{"compound": "Ti3RhC2", "space_group": "#194", "method": "r2SCAN meta-GGA", "G-modulus [GPa]": 95.9, "E-modulus [GPa]": 251, "Poisson ratio": 0.31, "ρ [g/cc]": 6.32, "K [GPa]": 221, "Ranganathan–Ostoja-Starzewski anisotropy index": 1.1}
{"compound": "FeIr3", "space_group": "#139", "method": "SevenNet-l3i5 (machine-learned potential)", "C44 [GPa]": 163.0, "ν_VRH": 0.336, "longitudinal sound velocity v_l (polycrystalline) [km s⁻¹]": 4.909, "polycrystalline transverse sound velocity [km s⁻¹]": 2.441, "θ_D from the mean sound velocity [K]": 340.5}
{"compound": "SrPtN", "space_group": "#123", "method": "r2SCAN meta-GGA", "σ_abs/V for a small spherical nanoparticle in water at λ = 400–700 nm [μm²/μm³]": 16, "σ_abs/V for a small spherical nanoparticle in water at λ = 700–1350 nm [μm²/μm³]": 2.2}
{"compound": "Ca3Cu4Zn2", "space_group": "#12", "method": "r2SCAN meta-GGA", "Ca 3d PDOS at E_F (states/eV/Ca atom)": 0.52, "Cu 3d PDOS at E_F (states/eV/Cu atom)": 0.074, "Zn 3d PDOS at E_F (states/eV/Zn atom)": 0.008}
{"compound": "alpha-quartz SiO2", "space_group": "#154", "system": "B_{Si}–Ga_{Si} pair", "method": "r2SCAN meta-GGA", "E(-2/-1) - E_VBM [eV]": 2.83}
{"compound": "Li2TlCrBr6", "space_group": "#146", "method": "r2SCAN+U+rVV10", "electron density-of-states effective mass [m0]": 2.5, "conduction-band effective DOS at 300 K [per cm³]": 9.9e+19, "separation between the lowest conduction band and the next one of the same spin [eV]": 0.12, "opposite-spin CB edge relative to the overall CB minimum [eV]": 1.56, "effective mass (holes) [m0]": 3.1, "m*_DOS,h [m0]": 6.8}
{"compound": "silver aluminum sulfide (101)/zinc germanium phosphide (101), coincidence cell 3", "method": "r2SCAN+rVV10", "remark": "this method missed its lab check", "valence band offset ΔE_v (positive if lower in ZnGeP2) [eV]": -0.41, "conduction band offset ΔE_c (positive if lower in ZnGeP2) [eV]": 0.71}
{"compound": "MgZnSi2P4", "space_group": "I-4", "method": "r2SCAN meta-GGA", "n (E ⊥ c)": 2.931, "n_c": 2.949}
{"compound": "MgCo8", "space_group": "#139", "method": "r2SCAN meta-GGA", "K_0 [GPa]": 174}
{"compound": "Y3PdGa3Ge2", "space_group": "P-62m", "method": "r2SCAN meta-GGA", "principal EFG component V_zz at the Ga site [×10²¹ V/m²]": -6.91, "EFG asymmetry parameter η at the Ga site": 0.05, "unsigned quadrupole coupling constant (QCC) of Ga [MHz]": 28.6, "highest pure quadrupole resonance frequency of gallium [MHz]": 14.3, "principal EFG component V_zz at the Ge site [×10²¹ V/m²]": -12.4, "EFG asymmetry parameter η at the Ge site": 0.00}
{"compound": "TlPO2F2", "space_group": "Cmcm", "method": "r2SCAN+rVV10", "energy above hull (E_hull) [meV per atom]": 38, "atomization energy per atom [eV atom⁻¹]": 4.53, "ρ [g/cc]": 5.23, "spin-orbit-corrected formation energy per atom [eV atom⁻¹]": -2.263}
{"compound": "GeC", "space_group": "#156", "system": "N_{C} (site 4 of 5), 1 of 15 replaced", "method": "r2SCAN meta-GGA", "substitution energy E_sub [eV]": 0.66}
{"compound": "RaNi3V2O8(OH)2", "space_group": "#166", "method": "r2SCAN+U", "in-plane electron effective mass m*_ab [m0]": 10, "conduction-band effective mass along c [m0]": 15}
{"compound": "Zr-Ti-O glass (cation ratio Zr:Ti = 55:45)", "method": "r2SCAN+rVV10", "remark": "a learned potential made the glass", "isochoric specific heat capacity from harmonic phonons at 100 K [J/g·K]": 0.194, "isochoric specific heat capacity from harmonic phonons at 150 K [J/g·K]": 0.314, "isochoric specific heat capacity from harmonic phonons at 200 K [J/g·K]": 0.410, "isochoric specific heat capacity from harmonic phonons at 250 K [J/g·K]": 0.482, "isochoric specific heat capacity from harmonic phonons at 300 K [J/g·K]": 0.534, "isochoric specific heat capacity from harmonic phonons at 400 K [J/g·K]": 0.601}
{"compound": "AsTeSe2", "space_group": "#1", "method": "HSE06 hybrid DFT", "computed smallest valence-to-conduction band separation at the same k-point [eV]": 1.66, "computed E_g^SOC [eV]": 1.36, "computed smallest direct gap including spin–orbit coupling (SOC) [eV]": 1.62}
{"compound": "RbK2MoS4", "space_group": "#5", "method": "r2SCAN+rVV10", "site-resolved magnetic moment (Mo) [μB]": 0.57}
{"compound": "CaScNi2As2", "space_group": "#164", "system": "fixed CaYNi2As2 cell", "method": "r2SCAN meta-GGA", "avg. NN distance r_NN [Å]": 2.558, "mean Sc-site bond distance (CN = 12) [Å]": 2.937}
{"compound": "Bi4MgO8", "space_group": "P1", "method": "r2SCAN meta-GGA", "largest linear electro-optic coefficient [pm/V]": 13.8, "(n³r)_max [pm/V]": 230, "maximum electro-optic figure of merit n³r/ε (ε along the field) [pm/V]": 9.86}
{"compound": "Cr7C3", "space_group": "#62", "measured": "volume = 9.63 Å³/atom (diffraction)", "method": "HSE06+D3", "V/N [Å^3/atom]": 10.5}
{"compound": "MgHgO2", "space_group": "R-3m", "system": "at 12 GPa", "method": "DD-r2SCANH", "computed band gap [eV]": 3.38}
{"compound": "Rb2EuP4O12", "space_group": "#82", "method": "r2SCAN meta-GGA", "valence-band separation E_v1 − E_v2 within the VBM spin channel [eV]": 0.02}
{"compound": "NbRhGe", "space_group": "F-43m", "system": "Ge vacancy, in the growth that favours it most", "method": "r2SCAN with HSE06 band edges", "remark": "further charges may be stable", "defect formation energy E^f for a mid-gap Fermi level [eV]": 3.44}
{"compound": "Na2Cd3GeTe3Se3", "space_group": "#1", "method": "r2SCAN meta-GGA", "computed band gap [eV]": 1.06}
{"compound": "Bi2O2S", "space_group": "#58", "method": "r2SCAN meta-GGA", "K [GPa]": 53.8}
{"compound": "MnIrBr6", "space_group": "#148", "method": "r2SCAN meta-GGA", "D(E) averaged from about 0.4 eV below to about 0.4 eV above E_F [states/eV per atom]": 0.671, "max. Γ phonon freq. (computed cell) [cm⁻¹]": 213.0, "largest local spin magnetic moment μ_spin [μB]": 4.482}
{"compound": "KNa2AsO4", "space_group": "I-42m", "method": "DFT-LDA", "computed minimum direct band gap [eV]": 3.978}
{"compound": "Au2Cd3In", "space_group": "#26", "method": "r2SCAN meta-GGA", "V/N [Å^3/atom]": 21.1}
{"compound": "Na3FeF6", "space_group": "P21/c", "method": "r2SCAN+U and HSE06", "highest polar longitudinal optical phonon frequency [cm⁻¹]": 574}
{"compound": "AgSi2BO6", "space_group": "#15", "system": "300 K", "method": "r2SCAN meta-GGA", "a-axis lattice thermal conductivity [W m⁻¹ K⁻¹]": 3.8, "lattice thermal conductivity along the b axis [W m⁻¹ K⁻¹]": 2.4, "c-axis lattice thermal conductivity [W m⁻¹ K⁻¹]": 6.0}
{"compound": "Sc2TiNi2", "space_group": "#71", "method": "r2SCAN meta-GGA", "ω_p [eV]": 3.02, "root-mean-square Fermi velocity [×10⁵ m/s]": 2.52, "interconnect figure of merit ρλ [×10⁻¹⁶ Ω m²]": 14.6, "minimum plasma frequency [eV]": 2.94, "highest plasma frequency ω_p in any direction [eV]": 3.12, "electrical resistivity times electron mean free path (ρ·λ) for transport along the best axis [×10⁻¹⁶ Ω m²]": 13.1}
{"compound": "Li2BaGeSeS3", "space_group": "#8", "method": "r2SCAN meta-GGA", "computed band gap [eV]": 2.33}
{"compound": "Co2FeAl (111) on arsenic telluride (100)", "method": "r2SCAN+rVV10", "minimum distance across the interface d_min [Å]": 2.33, "interfacial dipole [eV]": -0.52}